{"formula": "tetragonal ScPt2Cd", "sg": "P4/mmm, No. 123", "xc": "MACE-MPA-0 (machine-learned potential)", "shear modulus (Hill average) [GPa]": 44.95, "Young's modulus (Hill average) [GPa]": 121.5, "elastic constant C11 [GPa]": 162.8, "elastic constant C12 [GPa]": 141.1, "elastic constant C13 [GPa]": 103.8, "elastic constant C33 [GPa]": 200.8}
{"formula": "monoclinic Cs2Ga2As2O", "sg": "C2/m, No. 12", "xc": "PBEsol", "shear modulus (Hill average) [GPa]": 20.24, "Young's modulus (Hill average) [GPa]": 49.66, "Poisson's ratio (Hill average)": 0.227, "longitudinal speed of sound in a polycrystal [km/s]": 3.305, "transverse speed of sound in a polycrystal [km/s]": 1.965}
{"formula": "tetragonal AlN", "sg": "P42/mnm, No. 136", "xc": "r2SCAN", "shear modulus (Hill average) [GPa]": 108.2, "Young's modulus (Hill average) [GPa]": 275.0, "elastic constant C11 [GPa]": 284.1, "elastic constant C12 [GPa]": 152.4, "elastic constant C13 [GPa]": 129.2, "elastic constant C33 [GPa]": 432.8, "experiment": "AlN (P63mc): shear modulus 135 GPa (isotropic average of measured elastic constants), Young's modulus 320 GPa (295 K, ultrasonic pulse-echo overlap)"}
{"formula": "trigonal BaSrCu2Zn2", "sg": "P-3m1, No. 164", "xc": "PET-OMAD-S (machine-learned potential)", "shear modulus (Hill average) [GPa]": 15.78, "Young's modulus (Hill average) [GPa]": 42.06, "elastic constant C11 [GPa]": 74.43, "elastic constant C12 [GPa]": 33.94, "elastic constant C13 [GPa]": 31.17, "elastic constant C33 [GPa]": 46.79}
{"formula": "V7AlN2", "sg": "Fm-3m", "xc": "PET-MAD-S 1.6 (machine-learned potential)", "shear modulus (Hill average) [GPa]": 40.63, "Young's modulus (Hill average) [GPa]": 114.5, "elastic constant C11 [GPa]": 266.7, "elastic constant C12 [GPa]": 179.0, "elastic constant C44 [GPa]": 38.63, "Poisson's ratio (Hill average)": 0.408}
{"formula": "monoclinic Ge5S3Se2", "sg": "C2/m, No. 12", "xc": "PET-OMAD-S (machine-learned potential)", "shear modulus (Hill average) [GPa]": 35.52, "Young's modulus (Hill average) [GPa]": 90.56, "Poisson's ratio (Hill average)": 0.275, "longitudinal speed of sound in a polycrystal [km/s]": 4.723, "transverse speed of sound in a polycrystal [km/s]": 2.632, "elastic Debye temperature [K]": 321.5}
{"formula": "tetragonal Ba4Cd4SiGe3", "sg": "I4mm, No. 107", "xc": "SevenNet-0 (machine-learned potential)", "shear modulus (Hill average) [GPa]": 9.73, "Young's modulus (Hill average) [GPa]": 26.09, "elastic constant C11 [GPa]": 41.67, "elastic constant C12 [GPa]": 20.92, "elastic constant C13 [GPa]": 22.27, "elastic constant C33 [GPa]": 32.14}
{"formula": "monoclinic Ca2LuRuO6", "sg": "C2/m, No. 12", "xc": "SevenNet-0 (machine-learned potential)", "shear modulus (Hill average) [GPa]": 57.27, "Young's modulus (Hill average) [GPa]": 151.8, "Poisson's ratio (Hill average)": 0.326, "longitudinal speed of sound in a polycrystal [km/s]": 6.175, "transverse speed of sound in a polycrystal [km/s]": 3.139, "elastic Debye temperature [K]": 446.3}
{"formula": "alpha-CW2", "sg": "P-3m1, No. 164", "xc": "SevenNet-0 (machine-learned potential)", "shear modulus (Hill average) [GPa]": 56.17, "Young's modulus (Hill average) [GPa]": 158.8, "elastic constant C11 [GPa]": 363.5, "elastic constant C12 [GPa]": 243.0, "elastic constant C13 [GPa]": 289.5, "elastic constant C33 [GPa]": 432.6, "experiment": "CW2 (phase not stated): Young's modulus 420.58 GPa"}
{"formula": "orthorhombic Ta3SnSi", "sg": "Cmmm, No. 65", "xc": "PET-OMat-S (machine-learned potential)", "shear modulus (Hill average) [GPa]": 74.14, "Young's modulus (Hill average) [GPa]": 194.5, "Poisson's ratio (Hill average)": 0.312, "longitudinal speed of sound in a polycrystal [km/s]": 4.595, "transverse speed of sound in a polycrystal [km/s]": 2.404, "elastic Debye temperature [K]": 306.3}
{"formula": "tetragonal LaScZn2", "sg": "P4/mmm, No. 123", "xc": "PET-OMat-S (machine-learned potential)", "shear modulus (Hill average) [GPa]": 23.96, "Young's modulus (Hill average) [GPa]": 62.79, "elastic constant C11 [GPa]": 67.63, "elastic constant C12 [GPa]": 47.37, "elastic constant C13 [GPa]": 46.95, "elastic constant C33 [GPa]": 81.19}
{"formula": "monoclinic MgV2Br6", "sg": "C2/m, No. 12", "xc": "rVV10", "remark": "not the ground state", "shear modulus (Hill average) [GPa]": 13.07, "Young's modulus (Hill average) [GPa]": 33.43, "largest spin moment on one atom [μB]": 2.669, "Poisson's ratio (Hill average)": 0.278}
{"formula": "monoclinic Pb6STe5", "sg": "C2/m, No. 12", "xc": "MACE-MPA-0 (machine-learned potential)", "shear modulus (Hill average) [GPa]": 20.84, "Young's modulus (Hill average) [GPa]": 53.05, "Poisson's ratio (Hill average)": 0.273, "longitudinal speed of sound in a polycrystal [km/s]": 2.926, "transverse speed of sound in a polycrystal [km/s]": 1.636, "elastic Debye temperature [K]": 167.3}
{"formula": "CuIn3P2S2", "sg": "P-4m2", "xc": "SevenNet-l3i5 (machine-learned potential)", "shear modulus (Hill average) [GPa]": 29.50, "Young's modulus (Hill average) [GPa]": 76.78, "elastic constant C11 [GPa]": 116.5, "elastic constant C12 [GPa]": 35.80, "elastic constant C13 [GPa]": 49.88, "elastic constant C33 [GPa]": 80.26}
{"formula": "orthorhombic RuNiGaAl", "sg": "Pmmm, No. 47", "xc": "PET-OMat-S (machine-learned potential)", "shear modulus (Hill average) [GPa]": 91.01, "Young's modulus (Hill average) [GPa]": 233.3, "Poisson's ratio (Hill average)": 0.281, "longitudinal speed of sound in a polycrystal [km/s]": 6.036, "transverse speed of sound in a polycrystal [km/s]": 3.329, "elastic Debye temperature [K]": 470.1}
{"formula": "triclinic Ag2Cd2In2TeSe5", "sg": "P1, No. 1", "xc": "PBEsol", "shear modulus (Hill average) [GPa]": 14.13, "Young's modulus (Hill average) [GPa]": 38.79, "Poisson's ratio (Hill average)": 0.372, "longitudinal speed of sound in a polycrystal [km/s]": 3.464, "transverse speed of sound in a polycrystal [km/s]": 1.563, "elastic Debye temperature [K]": 171.8}
{"formula": "orthorhombic In3PAsSb", "sg": "C2221, No. 20", "xc": "PET-OMAD-S (machine-learned potential)", "shear modulus (Hill average) [GPa]": 24.03, "Young's modulus (Hill average) [GPa]": 62.53, "Poisson's ratio (Hill average)": 0.301, "Vickers hardness (empirical estimate) [GPa]": 3.629, "longitudinal speed of sound in a polycrystal [km/s]": 3.940, "transverse speed of sound in a polycrystal [km/s]": 2.103}
{"formula": "trigonal Mo4W5", "sg": "P-3m1, No. 164", "xc": "PET-OMAD-S (machine-learned potential)", "shear modulus (Hill average) [GPa]": 108.3, "Young's modulus (Hill average) [GPa]": 287.9, "elastic constant C11 [GPa]": 421.6, "elastic constant C12 [GPa]": 207.1, "elastic constant C13 [GPa]": 212.4, "elastic constant C33 [GPa]": 418.4}
{"formula": "tetragonal Mg2GeSiN4", "sg": "I-4, No. 82", "xc": "PET-OMat-S (machine-learned potential)", "shear modulus (Hill average) [GPa]": 87.90, "Young's modulus (Hill average) [GPa]": 221.8, "elastic constant C11 [GPa]": 265.7, "elastic constant C12 [GPa]": 87.25, "elastic constant C13 [GPa]": 131.5, "elastic constant C33 [GPa]": 176.1}
{"formula": "rhombohedral MgHg5ZnTe7", "sg": "R3m, No. 160", "xc": "PBEsol", "shear modulus (Hill average) [GPa]": 14.14, "Young's modulus (Hill average) [GPa]": 38.11, "elastic constant C11 [GPa]": 64.53, "elastic constant C12 [GPa]": 32.35, "elastic constant C13 [GPa]": 27.99, "elastic constant C33 [GPa]": 69.15}
{"formula": "cubic BaSrSi", "sg": "F-43m, No. 216", "xc": "PBEsol", "shear modulus (Hill average) [GPa]": 12.92, "Young's modulus (Hill average) [GPa]": 33.14, "elastic constant C11 [GPa]": 52.58, "elastic constant C12 [GPa]": 11.82, "elastic constant C44 [GPa]": 9.44, "Poisson's ratio (Hill average)": 0.283}
{"formula": "hexagonal YZrPt4Al2", "sg": "P-6m2, No. 187", "xc": "PET-OMat-S (machine-learned potential)", "shear modulus (Hill average) [GPa]": 53.76, "Young's modulus (Hill average) [GPa]": 143.5, "elastic constant C11 [GPa]": 228.1, "elastic constant C12 [GPa]": 131.2, "elastic constant C13 [GPa]": 90.44, "elastic constant C33 [GPa]": 228.4}
{"formula": "cubic Ba2ScZrO6", "sg": "Fm-3m, No. 225", "xc": "PET-OMAD-S (machine-learned potential)", "shear modulus (Hill average) [GPa]": 73.42, "Young's modulus (Hill average) [GPa]": 186.4, "elastic constant C11 [GPa]": 264.4, "elastic constant C12 [GPa]": 69.83, "elastic constant C44 [GPa]": 60.75, "Poisson's ratio (Hill average)": 0.269}
{"formula": "BaLaMnO4", "sg": "I4mm", "xc": "PET-OMat-S (machine-learned potential)", "shear modulus (Hill average) [GPa]": 52.73, "Young's modulus (Hill average) [GPa]": 133.8, "elastic constant C11 [GPa]": 198.4, "elastic constant C12 [GPa]": 56.20, "elastic constant C13 [GPa]": 74.90, "elastic constant C33 [GPa]": 100.6}